Calculations on tetragonal SrScNiAs₂ [No. 119] with r2SCAN yield a theoretical electronic band gap of 0.00 eV.

Calculations on tetragonal AgIn₄GaSe₈ [No. 111] with r²SCAN+rVV10 yield a theoretical electronic band gap of 0.74 eV.

Calculations on monoclinic barium indate (Ba₂In₂O₅) [No. 14] with HSE06 yield a theoretical electronic band gap of 3.47 eV. Experimentally, Ba2In2O5 (Ima2) has an optical gap of 2.94 eV (at an unstated temperature, by diffuse reflectance spectroscopy, on a polycrystal).

With PBE0, we obtain for orthorhombic Cs₄Ca₄AsPSb₂ [No. 39] a theoretical electronic band gap of 2.88 eV.

Calculations on ZrGa2-type TiAl₂ (+2.25% [001]/[010] shear strain) with r2SCAN yield a theoretical electronic band gap of 0.00 eV.

With r²SCAN+SOC, we obtain for orthorhombic Ir₂RhZn [No. 25] a theoretical electronic band gap of 0.00 eV.

With HSE06, we obtain for rhombohedral Cs₂Ag₂HgCl₆ [No. 166] a theoretical electronic band gap of 2.20 eV.

With HSE06, we obtain for monoclinic Cs₂MoF₇ [No. 15] a theoretical electronic band gap of 2.34 eV.

Calculations on GaAl4N2As3 [I-4m2] with HSE06 yield a theoretical electronic band gap of 0.00 eV.

With SCAN, we obtain for tetragonal PbHg₄Te₅ [No. 119] (remark: doubtful: the gap is so narrow that the bands may be crossed or inverted) a theoretical electronic band gap of 0.03 eV.

Calculations on Sr2CuMnO3S [P4/nmm] with HSE06 yield a theoretical electronic band gap of 0.28 eV.

With GW (G₀W₀@r²SCAN), we obtain for rock-salt strontium selenide a theoretical electronic band gap of 4.01 eV. As measured, SrSe (Fm-3m) has an optical gap of 3.73 eV (NaCl type, 300 K, absorption edge).

With r2SCAN, we obtain for RhInSn [F-43m] a theoretical electronic band gap of 0.00 eV.

With HSE06, we obtain for monoclinic Y₂ZnGe₂ [No. 12] a theoretical electronic band gap of 0.00 eV.

Calculations on monoclinic Ti₅VC₄ [No. 12] with r2SCAN yield a theoretical electronic band gap of 0.00 eV.

Calculations on orthorhombic Fe₅Zn₂B₂ [No. 64] with HSE06 yield a theoretical electronic band gap of 0.00 eV.

With HSE06, we obtain for Cd4Sb2O9 [P-3c1] a theoretical electronic band gap of 2.25 eV.

Calculations on rhombohedral Ga₅B₃P₈ [No. 160] with r²SCAN0 yield a theoretical electronic band gap of 2.29 eV.

With r2SCAN, we obtain for trigonal ZnTaO₃ [No. 162] a theoretical electronic band gap of 1.81 eV.

Calculations on patrónite (vanadium tetrasulfide) with HSE06 yield a theoretical electronic band gap of 2.47 eV. In the lab, it shows a band gap of 1.0 eV (approximate).

Calculations on NbAsP [P2/m] (1 + 1 superlattice) with HSE06 yield a theoretical electronic band gap of 0.00 eV.

With PBEsol, we obtain for rhombohedral Ba₂CaB₂O₆ [No. 166] a theoretical electronic band gap of 4.33 eV.

With HSE06, we obtain for triclinic Au₄In₂Ge [No. 2] a theoretical electronic band gap of 0.00 eV.

With r2SCAN, we obtain for Nb6VGa [Pm-3] a theoretical electronic band gap of 0.00 eV.

With HSE06, we obtain for monoclinic Ag₄PbCl₆ [No. 8] a theoretical electronic band gap of 2.79 eV.

With r2SCAN, we obtain for tetragonal Mn₂Rh₅AlB₂ [No. 127] a theoretical electronic band gap of 0.00 eV.

With HSE06, we obtain for orthorhombic Hg₂PBr [No. 51] a theoretical electronic band gap of 1.93 eV.

With HSE06, we obtain for hexagonal YbCdGe [No. 189] a theoretical electronic band gap of 0.00 eV.

Calculations on Hf2RhIr [Pmmn] with r2SCAN yield a theoretical electronic band gap of 0.00 eV.

With HSE06, we obtain for monoclinic Y₂Ag₃SbSe₆ [No. 12] a theoretical electronic band gap of 1.15 eV.

Calculations on delafossite silver aluminate [No. 166] with DD-RSH-CAM yield a theoretical electronic band gap of 3.45 eV. In the lab, it shows a band gap of 3.2 eV (3-layer polytype, powder, diffuse reflectance).

Calculations on the (110) surface of Ti2NbPd [P4/mmm] (9.0 Å film) with HSE06 yield a theoretical electronic band gap of 0.00 eV.